According to DFT-HSE06, the lithium gadolinium selenide LiGdSe2 [#141] has a calculated band gap of 2.43 eV.

According to DFT-r2SCAN, GaBiTeSe [#8] has a calculated band gap of 0.35 eV.

At the DD-r²SCANH with spin-orbit coupling level, InI [Cmcm] (on the r2SCAN+rVV10 structure) shows a calculated band gap of 1.62 eV.

At the LAK level, the lanthanum indium bismuth selenide LaIn2BiSe4 [#10] shows a calculated band gap of 0.77 eV.

At the DFT-r2SCAN level, AgSO4·H2O [P-1] shows a calculated band gap of 0.82 eV.

According to DFT-HSE06, the silver bismuth niobium oxide AgBi5Nb4O18 [#8] has a calculated band gap of 3.52 eV.

In experiments on In0.5Ga0.25Al0.25P (alloy, F-43m), the band gap is 2.25 eV (disordered alloy, at direct-indirect crossover composition). According to DFT-HSE06, ordered In0.5Ga0.25Al0.25P [#115] has a calculated band gap of 2.16 eV.

According to r²SCANh, C6H4ClNO2 [#1] (at 2 gigapascals) has a calculated band gap of 3.85 eV.

According to HISS, InGa2BP4 [R3m] (on the lattice of InGa2BAs4) has a calculated band gap of 1.06 eV.

At the DFT-HSE06 level, Mg3Zn3S5Se [Cm] shows a calculated band gap of 3.62 eV.

According to DFT-HSE06, ZnScInSe3 [P21/m] has a calculated band gap of 1.41 eV.

At the DFT-HSE06 level, C15H11NO2S6 [#2] shows a calculated band gap of 2.55 eV.

Measurements on SiTe (amorphous) find an optical gap of 1.24 eV (mobility edge to mobility edge transition, pump-probe reflectivity). At the DFT-HSE06 level, SiTe (silicon monotelluride) [#160] shows a calculated band gap of 0.12 eV.

At the WC level, Ga6NP2As3 [#156] shows a calculated band gap of 0.00 eV.

According to DFT-HSE06, Ca3MoO5 [C2/m] has a calculated band gap of 1.66 eV.

In experiments on bulk CuC4NH3I (P-1), the band gap is 2.28 eV (powder, diffuse reflectance). At the mBEEF level, a nanosheet of CuC4NH3I [#2] (2 ML) shows a calculated band gap of 0.88 eV.

Experiment gives LiInTe2 (chalcopyrite, I-42d) a band gap of 1.46 eV. At the DFT-HSE06 level, LiInTe2 (lithium indium telluride) [#166] shows a calculated band gap of 0.22 eV.

According to DFT-r2SCAN, the sodium cerium silver sulfide NaCe2Ag3S6 [#12] has a calculated band gap of 0.71 eV.

According to DFT-HSE06, a random solid solution of Zn0.625Mg0.375GeO3 [#148] has a calculated band gap of 4.85 eV.

At the DFT-HSE06 level, KDySiS4 [P21] (remark: 4f levels left out) shows a calculated band gap of 3.88 eV.

At the HSEsol level, AsSeCl [#11] shows a calculated band gap of 1.61 eV.

At the HSE06+D3(BJ) level, NbMoS4 [Amm2] shows a calculated band gap of 0.00 eV.

At the B1WC level, the titanium iridium arsenide TiIrAs [#216] (keeping the TiCoAs lattice) shows a calculated band gap of 2.00 eV.

At the HSE06+D3 level, a sheet of HfZr2S6 [P-31m] (3 layers) shows a calculated band gap of 1.94 eV.

According to DFT-HSE06, the manganese chromium niobium oxide MnCr2NbO8 [#65] has a calculated band gap of 0.96 eV.

At the EV93 level, the rubidium vanadium fluoride Rb2VF4 [#139] (-0.5% (001) biaxial strain) shows a calculated band gap of 1.77 eV.

According to DFT-PBEsol, KLaSeTe [#160] has a calculated band gap of 1.66 eV.

At the DFT-HSE06 level, a random solid solution of ZnSn0.625Ge0.375As2 [#122] shows a calculated band gap of 0.85 eV.

At the r²SCAN+rVV10 level, Ba3InSe4Br [#140] shows a calculated band gap of 2.67 eV.

According to HSE06+D3(BJ), ZnSiN2 (zinc silicon nitride) [#160] (-0.5% (10-10) biaxial strain) has a calculated band gap of 2.10 eV.

At the WC level, Ba2Cd2P2O [#139] shows a calculated band gap of 0.00 eV.

When unstrained AlSb (sphalerite, F-43m) is measured, the band gap is 1.58 eV (300 K, indirect). According to LC-ωPBE, AlSb [P42/mnm] (-1.5% uniaxial strain along [110], other dimensions held) has a calculated band gap of 5.29 eV.